Computed values

When monoclinic FrMn<sub>5</sub>Te<sub>8</sub> in C2/m is calculated with r²SCAN+rVV10, the E_above_hull is 26 meV atom⁻¹, the Fermi-level density of states is 0.43 per eV per atom, the bare linear specific-heat coefficient γ<sub>b</sub> is 14.3 mJ/(mol K²), the volumetric mass density is 6.34 g/cm^3 and the formation energy E<sub>f</sub> calculated with spin–orbit coupling (SOC) is -0.571 eV per atom.
We ran r²SCAN+rVV10 on monoclinic AgCl<sub>8</sub>Cu<sub>2</sub>Pd in P2/m and found that its E_above_hull is 44 meV atom⁻¹, its cohesive energy (E<sub>coh</sub>) is 2.90 eV per atom, its Fermi-level density of states is 0.29 per eV per atom, its bare linear specific-heat coefficient γ<sub>b</sub> is 8.3 mJ/(mol K²) and its volumetric mass density is 3.85 g/cm^3.
We ran r²SCAN+rVV10 on tetragonal Ag<sub>2</sub>Br<sub>7</sub>Cs<sub>2</sub>Rb in I4/mmm and found that its E_above_hull is 13 meV atom⁻¹, its cohesive energy (E<sub>coh</sub>) is 2.83 eV per atom, its Fermi-level density of states is 0.18 per eV per atom, its bare linear specific-heat coefficient γ<sub>b</sub> is 5.0 mJ/(mol K²) and its volumetric mass density is 4.66 g/cm^3.
When orthorhombic CrFe<sub>14</sub>Mn in Cmmm is calculated with DFT-r2SCAN, the E_above_hull is 40 meV atom⁻¹, the cohesive energy (E<sub>coh</sub>) is 4.46 eV per atom, the Fermi-level density of states is 0.68 per eV per atom, the bare linear specific-heat coefficient γ<sub>b</sub> is 25.4 mJ/(mol K²) and the volumetric mass density is 7.75 g/cm^3.
When orthorhombic MoNb in Cmmm is calculated with PET-OMAD-S (machine-learned potential), the lowest zone-center optical phonon frequency (negative if imaginary) is 173.9 cm⁻¹, the average linear CTE at 300 K is 6.007 ppm/°C, the Gruneisen gamma at 300 K is 1.528, the constant-pressure heat capacity (Cp) at 300 K is 47.24 J/(mol K) and the 298.15 K entropy is 61.44 J/(mol K).
We ran DFT-r2SCAN on AgIn co-doped with Cu (2 of 10 Ag sites) and Pb (4 of 10 In sites) (remark: it fails the test of stability) and found that its volumetric change from elements to compound is -1.84 %, its formation enthalpy ΔH<sub>f</sub> is 0.0666 eV/atom and its energy relative to the lowest-energy decomposition products is 0.10 eV/atom.
When cubic NbRu<sub>2</sub>Zn in Fm-3m is calculated with DFT-r2SCAN, the E_above_hull is 0.0 meV atom⁻¹, the cohesive energy (E<sub>coh</sub>) is 5.45 eV per atom, the Fermi-level density of states is 0.82 per eV per atom, the bare linear specific-heat coefficient γ<sub>b</sub> is 7.76 mJ/(mol K²) and the volumetric mass density is 10.32 g/cm^3.
When tetragonal Ag<sub>2</sub>PdTi in P4mm is calculated with DFT-r2SCAN, the E_above_hull is 95 meV atom⁻¹, the cohesive energy (E<sub>coh</sub>) is 3.81 eV per atom, the Fermi-level density of states is 0.59 per eV per atom, the bare linear specific-heat coefficient γ<sub>b</sub> is 5.56 mJ/(mol K²) and the volumetric mass density is 9.30 g/cm^3.
We ran r²SCAN+rVV10 on amorphous Sb17Te47Se36 (remark: a learned potential made the glass) and found that its phonon entropy at 300 K is 5.88 k_B per atom and its E<sub>ZPE</sub> is 18.8 meV atom⁻¹.
When orthorhombic copper germanide (Cu3Ge) is calculated with r²SCAN, quasi-harmonic to first order, at constant pressure, with the electrons' part, if any, the r2SCAN-calculated heat capacity Cp at 300 K is 100.4 J/(mol K).
When GeSiSe3 in C2/m is calculated with r²SCAN+rVV10, the phonon entropy S<sub>ph</sub>(50 K) is 27.0 J/(mol K), the phonon entropy S<sub>ph</sub>(100 K) is 68.5 J/(mol K), the phonon entropy S<sub>ph</sub>(200 K) is 132.0 J/(mol K), the phonon entropy S<sub>ph</sub>(298 K) is 176.0 J/(mol K), the phonon entropy S<sub>ph</sub>(600 K) is 259.5 J/(mol K) and the phonon entropy S<sub>ph</sub>(1000 K) is 322.0 J/(mol K).
When Na2NiZnO4 in P2/m (+2.4% uniaxial strain along [100]) is calculated with PBEsol+DMFT, the electronic specific heat coefficient is 8.640 mJ/(mol K²).
When rhombohedral B<sub>3</sub>Cr in R-3m is calculated with PBEsol+DMFT, the electronic specific heat coefficient is 4.176 mJ/(mol K²).
We ran DFT-r2SCAN on monoclinic AgBaO<sub>8</sub>Ru<sub>2</sub> in C2/m and found that its E_above_hull is 92 meV atom⁻¹, its cohesive energy (E<sub>coh</sub>) is 4.54 eV per atom, its Fermi-level density of states is 0.45 per eV per atom, its bare linear specific-heat coefficient γ<sub>b</sub> is 12.6 mJ/(mol K²) and its volumetric mass density is 4.73 g/cm^3.
We ran DFT-r2SCAN on tetragonal CoGa<sub>2</sub> in P4/mmm and found that its E_above_hull is 0.0 meV atom⁻¹, its cohesive energy (E<sub>coh</sub>) is 3.67 eV per atom, its Fermi-level density of states is 0.52 per eV per atom, its bare linear specific-heat coefficient γ<sub>b</sub> is 3.66 mJ/(mol K²) and its volumetric mass density is 7.52 g/cm^3.
When Ni<sub>3</sub>Sn<sub>4</sub> co-doped with Au (4 of 9 Ni sites) and Zn (1 of 12 Sn sites) is calculated with DFT-r2SCAN, the volumetric change from elements to compound is -6.04 %, the formation enthalpy ΔH<sub>f</sub> is -0.1899 eV/atom and the energy relative to the lowest-energy decomposition products is 0.0345 eV/atom.
When tetragonal Au<sub>2</sub>Pd<sub>2</sub>Sn in I4/mmm (on the lattice of Pd2Au2Al) is calculated with PBEsol+DMFT, the electronic specific heat coefficient is 4.140 mJ/(mol K²).
When Ce6B2C3Br3 in P2/m is calculated with DFT-r2SCAN, the cohesive energy (E<sub>coh</sub>) is 5.55 eV per atom, the Fermi-level density of states is 0.46 per eV per atom, the bare linear specific-heat coefficient γ<sub>b</sub> is 15.1 mJ/(mol K²) and the volumetric mass density is 6.14 g/cm^3.
We ran PET-MAD, harmonic, at constant volume, on a structure that the potential relaxed and DFT didn't on rhombohedral Ca<sub>2</sub>O<sub>5</sub>Y<sub>2</sub> in R-3m and found that its constant-volume heat capacity C<sub>V</sub> at 298 K (MLIP, harmonic approximation) is 186.3 J/(mol K).
We ran PBEsol+DMFT on trigonal Au<sub>3</sub>Rh<sub>2</sub>Zn<sub>4</sub> in P-3m1 and found that its electronic specific heat coefficient is 5.832 mJ/(mol K²).
When monoclinic AsHf<sub>4</sub>N<sub>4</sub>Te in P2/m is calculated with r²SCAN, harmonic, at constant volume, the harmonic heat capacity C<sub>V</sub> at 298 K (r2SCAN) is 202 J/(mol K).
When rhombohedral F<sub>15</sub>Ga<sub>3</sub>In<sub>14</sub>O<sub>8</sub>Pt<sub>2</sub> in R-3 is calculated with DFT-r2SCAN, the isochoric molar heat capacity at 50 K is 252 J/(mol K), the isochoric molar heat capacity at 100 K is 512 J/(mol K), the isochoric molar heat capacity at 200 K is 794 J/(mol K), the isochoric molar heat capacity at 298 K is 911 J/(mol K), the isochoric molar heat capacity at 600 K is 1008 J/(mol K) and the isochoric molar heat capacity at 1000 K is 1033 J/(mol K).
When monoclinic GeSi in C2/m is calculated with DFT-r2SCAN, the isochoric molar heat capacity at 50 K is 9.0 J/(mol K), the isochoric molar heat capacity at 100 K is 21.2 J/(mol K), the isochoric molar heat capacity at 200 K is 36.4 J/(mol K), the isochoric molar heat capacity at 298 K is 42.8 J/(mol K), the isochoric molar heat capacity at 600 K is 48.0 J/(mol K) and the isochoric molar heat capacity at 1000 K is 49.2 J/(mol K).
When monoclinic Cs<sub>2</sub>F<sub>7</sub>Pa in C2/c is calculated with DFT-r2SCAN, the phonon entropy S<sub>ph</sub>(50 K) is 54 J/(mol K), the phonon entropy S<sub>ph</sub>(100 K) is 128 J/(mol K), the phonon entropy S<sub>ph</sub>(200 K) is 247 J/(mol K), the phonon entropy S<sub>ph</sub>(298 K) is 332 J/(mol K), the phonon entropy S<sub>ph</sub>(600 K) is 496 J/(mol K) and the phonon entropy S<sub>ph</sub>(1000 K) is 621 J/(mol K).
We ran DFT-r2SCAN on V12WSi3 in Pmmm and found that its E_above_hull is 22 meV atom⁻¹, its cohesive energy (E<sub>coh</sub>) is 5.25 eV per atom, its Fermi-level density of states is 0.93 per eV per atom, its bare linear specific-heat coefficient γ<sub>b</sub> is 35.2 mJ/(mol K²), its volumetric mass density is 6.96 g/cm^3 and its formation energy E<sub>f</sub> calculated with spin–orbit coupling (SOC) is -0.377 eV per atom.
When VNb in Cmmm is calculated with PBEsol+DMFT, the electronic specific heat coefficient is 9.918 mJ/(mol K²). As measured, Nb0.5V0.5 (alloy, Im-3m) has a Sommerfeld coefficient of 8.16 mJ/(mol K²).
We ran PBEsol+DMFT on cubic AlCuNiTi in F-43m (at 8 GPa) and found that its electronic specific heat coefficient is 5.124 mJ/(mol K²).
When Ir6Zn5Si in Immm is calculated with DFT-r2SCAN, the E_above_hull is 4 meV atom⁻¹, the cohesive energy (E<sub>coh</sub>) is 4.91 eV per atom, the Fermi-level density of states is 0.30 per eV per atom, the bare linear specific-heat coefficient γ<sub>b</sub> is 8.5 mJ/(mol K²), the volumetric mass density is 15.6 g/cm^3 and the formation energy E<sub>f</sub> calculated with spin–orbit coupling (SOC) is -0.320 eV per atom.
We ran DFT-r2SCAN on tetragonal In<sub>2</sub>MgRh<sub>3</sub> in P4/mmm and found that its E_above_hull is 40 meV atom⁻¹, its cohesive energy (E<sub>coh</sub>) is 4.37 eV per atom, its Fermi-level density of states is 0.23 per eV per atom, its bare linear specific-heat coefficient γ<sub>b</sub> is 3.30 mJ/(mol K²) and its volumetric mass density is 9.80 g/cm^3.
We ran a learned potential, harmonic, at constant volume, without any electrons' part, on a structure that the potential relaxed and DFT didn't on hexagonal GeNTi<sub>2</sub> in P6<sub>3</sub>/mmc (element: Ge) and found that its constant-volume heat capacity C<sub>V</sub> at 298 K (MLIP, harmonic approximation) is 80.8 J/(mol K).
When cubic GaIrRuSc in F-43m is calculated with DFT-r2SCAN, the E_above_hull is 33 meV atom⁻¹, the cohesive energy (E<sub>coh</sub>) is 5.77 eV per atom, the Fermi-level density of states is 0.68 per eV per atom, the bare linear specific-heat coefficient γ<sub>b</sub> is 6.44 mJ/(mol K²), the volumetric mass density is 11.35 g/cm^3 and the formation energy E<sub>f</sub> calculated with spin–orbit coupling (SOC) is -0.688 eV per atom.
When Sb2Te2S in R-3m is calculated with r²SCAN+rVV10, the phonon entropy S<sub>ph</sub>(50 K) is 42.0 J/(mol K), the phonon entropy S<sub>ph</sub>(100 K) is 101.0 J/(mol K), the phonon entropy S<sub>ph</sub>(200 K) is 178.0 J/(mol K), the phonon entropy S<sub>ph</sub>(298 K) is 226.0 J/(mol K), the phonon entropy S<sub>ph</sub>(600 K) is 312.0 J/(mol K) and the phonon entropy S<sub>ph</sub>(1000 K) is 375.5 J/(mol K). Experimentally, Sb2Te2S (R-3m) has a standard entropy of 200.2 J/(mol K) (298 K, EMF of concentration cells).